First-principles data

crystal  symmetry  case  theory  volume [Å³/atom]  lab value
tetragonal Ba2MgPd3Sb4  #115  -  r2SCAN+rVV10  25.0  -
orthorhombic TmNiGe  #62  -  r²SCAN  16.9  -
triclinic Cr3MnFe4Al8Si8H  #1  ISPIN = 1  r²SCAN  11.7  -
tetragonal NaClF  #139  -  PBEsol  17.0  -
orthorhombic ZrGa2  #63  -  BEEF-vdW  18.7  ZrGa2 (Cmmm): volume 17.69 Å³/atom (diffraction)
NaPuO(AsO4)  C2/c  -  r²SCAN  15.2  -
rhombohedral CdZn3Se4  #160  3 GPa  HSE06  23.4  -
tetragonal Pd2NbAl  #123  -  r²SCAN  15.1  -